Ti₄CN₃ (space group R-3m) | r2SCAN | calculated electronic band gap: 0.00 eV
rhombohedral silver bismuth diselenide | HSE06 | calculated electronic band gap: 0.76 eV; vs observed: AgBiSe2 (P-3m1): band gap = 0.6 eV (at an unstated temperature)
Sc2Rh6B (space group Fm-3m) | r2SCAN | calculated electronic band gap: 0.00 eV
2H-silver cobaltite | HSE06 | calculated electronic band gap: 2.76 eV
Y₂Ni₃PdAs₄ (space group P-4m2) | r2SCAN | calculated electronic band gap: 0.00 eV
chalcopyrite-ordered Ga₂SbAs | evGW0 | calculated electronic band gap: 1.15 eV; vs observed: GaAs0.5Sb0.5 (alloy, F-43m): band gap = 0.81 eV
indium monoantimonide-I, -1.2% [001] uniaxial strain | BEEF-vdW | calculated electronic band gap: 0.00 eV; vs observed: unstrained InSb (sphalerite, F-43m): band gap = 0.18 eV (at Γ)
Rb₂SmAcSe₄ (space group P2/m) | r2SCAN+rVV10 (remark: 4f levels left out) | calculated electronic band gap: 2.44 eV
stibnite diantimony trisulfide, geometry: r2SCAN-rVV10 | QSGW | calculated electronic band gap: 2.10 eV; vs observed: band gap = 1.7 eV (orthorhombic, 300 K)
CrMnSb₂O₈ (space group Cmmm), +1.5% shear, axes [010] and [100] | HSE06 | calculated electronic band gap: 1.98 eV
MgYCuAs₂ (space group P3m1) | MS-B86bl | calculated electronic band gap: 0.26 eV
Ta2VRh (space group P4/mmm) | r2SCAN | calculated electronic band gap: 0.00 eV